formula	cell volume V (measured) [Å³]
Pd2Si (C22 type, P-62m, 9 atoms per cell)	125.8
WGe2 (β, MoSi2 type, I4/mmm, 6 atoms per cell, synthesised at high pressure)	90.3
C10H20CuN2O4 (P1, 37 atoms per cell, 295 K, diffraction)	303.2
La3CuGeS7 (P63, 24 atoms per cell, 296 K, diffraction)	537.9
Al5C3N (E9_4 type, P63mc, 18 atoms per cell)	202.9
Ba4Ti2PtO10 (Cmce, Z = 4)	1007
NiGa (CsCl type, Pm-3m, Z = 1)	24.14
Sr7Nb6O21 (R-3, hexagonal axes, Z = 3, diffraction)	1347
Mn3O4 (hausmannite, I41/amd, Z = 4)	313.9
CdO (Fm-3m, Z = 4, diffraction)	103.8
C3H5N9 (P-1, 34 atoms per cell, 150 K, diffraction)	337.4
Cs7Cu6F19 (P21/c, 64 atoms per cell, diffraction)	1128
CdRh2O4 (Fd-3m, 56 atoms per cell, powder, experimental value quoted from earlier work)	663.5
K2MgB4H20N4 (I41/a, 124 atoms per cell, 298 K, diffraction)	1251
InCu2 (P63/mmc, Z = 2, powder X-ray diffraction)	83.56
IrSi3 (hexagonal, P63mc, Z = 2)	108.8